aluminium selenide (No. 9), (001) in-plane biaxial strain of -2% by DFT-HSE06 -> calculated smallest direct gap 2.948 eV, energy relative to the unstrained cell 4.226 meV/atom, mean in-plane stress, positive in tension -1.422 GPa; vs experiment: unstrained Al2Se3 (α, monoclinic, Cc): band gap 3.1 eV
monoclinic gallia, under uniaxial strain of +2% in the [010] direction by DFT-HSE06 -> calculated smallest direct gap 4.112 eV; vs experiment: unstrained Ga2O3 (β, C2/m): smallest direct gap 4.9 eV (ARPES)
Bi2OS2 (No. 72), [100]–[001] shear strain: +3% by DFT-PBEsol -> calculated smallest direct gap 1.491 eV; vs experiment: Bi2OS2 (P4/nmm): optical gap 0.99 eV (from a Tauc plot that assumes a direct transition, at an unstated temperature, by diffuse reflectance, on a powder)
gallium(II) oxide (No. 71), at 2 GPa by GW (G₀W₀@HSE06) -> calculated smallest direct gap 4.160 eV
HfPt2S2Se4 (P3m1) by HSEsol -> calculated smallest direct gap 1.442 eV
CsRbK2Cd4As4 (No. 12), under uniaxial strain of +2.4% in the [001] direction by LC-ωPBE -> calculated smallest direct gap 5.247 eV
RbVOBr3Cl (No. 1) by DFT-HSE06 -> calculated smallest direct gap 2.129 eV
Ge2SeTe (Cm) by vdW-DF3-opt2 -> calculated smallest direct gap 0.641 eV
Ge4SiC3 (P-6m2) by DFT-HSE06 -> calculated smallest direct gap 0.671 eV
Ba3Ti2O7 (No. 44) by LAK -> calculated smallest direct gap 2.788 eV
MgCdSeS (No. 25), (001) in-plane biaxial strain of -1.5% by DFT-HSE06 -> calculated smallest direct gap 1.906 eV, energy relative to the unstrained cell 4.132 meV/atom, mean in-plane stress, positive in tension -2.198 GPa
Cu2GaAlS4 (No. 121) by N12-SX -> calculated smallest direct gap 2.271 eV
sphalerite-type cadmium(II) selenide by PBEsol+D3(BJ) -> calculated smallest direct gap 0.541 eV; vs experiment: band gap 1.7 eV (zincblende, 300 K)
Zn4SeTe3 (No. 25) by DFT-HSE06 -> calculated smallest direct gap 1.933 eV
Mg3HgS4 (Cmmm) by HSEsol -> calculated smallest direct gap 1.044 eV
zinc blende cadmium(II) telluride by TASK -> calculated smallest direct gap 1.912 eV; vs experiment: band gap 1.5 eV (zinc blende)